DFT results

AgP2BiSe6 (space group R-3), two-dimensional crystal, 3L by PBE+D3(BJ) -> cleavage energy 0.37 J/m²
TlZrS2 (space group P63/mmc) by r2SCAN -> volume 24.2 Å³ per atom
CsAs4O6F (space group P1) by r²SCAN+rVV10 -> density 4.17 g/cm³, energy above competing phases 47 meV/atom, cohesive energy 4.11 eV/atom
Ti2Al5Si (space group P4/mmm) by PBE -> shear modulus 91 GPa, Young's modulus 214 GPa
LaIBr (space group P63mc) by r²SCAN+rVV10 -> density 5.17 g/cm³, energy above competing phases 17 meV/atom, cohesive energy 4.24 eV/atom
Zr2TiSe6 (space group P-3m1) by r²SCAN with spin-orbit coupling -> spin splitting at the valence edge in r2SCAN 0.000 meV, Rashba coefficient of the valence edge in r2SCAN 0.00 eV Å, spin splitting at the conduction edge in r2SCAN 0.000 meV, Rashba coefficient of the conduction edge in r2SCAN 0.00 eV Å, valley splitting of the valence edge in r2SCAN 0.000 meV
Mo3WS4Se4 (space group R3m), two-dimensional crystal, 2L by r2SCAN (remark: doubtful) -> surface electron affinity 3.75 eV
NiIn2 (space group Fm-3m) by r2SCAN -> energy of formation -0.19 eV per atom
Rb2PdH4 (space group P42/mnm) by r2SCAN -> volume 21.1 Å³ per atom [observed: volume 20.60 Å³/atom (diffraction)]
rock-salt AgI by r²SCAN+D4 -> density 6.91 g/cm³, energy above competing phases 21 meV/atom [observed: AgI (α (hexagonal), P63mc): density 5.683 g/cm³ (303 K)]
antifluorite Na2S (space group Fm-3m) by PET-MAD-S 1.6 (machine-learned potential) -> mean lattice thermal conductivity at 300 K 7.354 W/(m K), mean lattice thermal conductivity at 300 K with a single isotope of each element 7.381 W/(m K)
LiCoFe4O8 (space group F-43m) by r²SCAN+U -> density 4.71 g/cm³, states at Fermi level 0.29 per eV per atom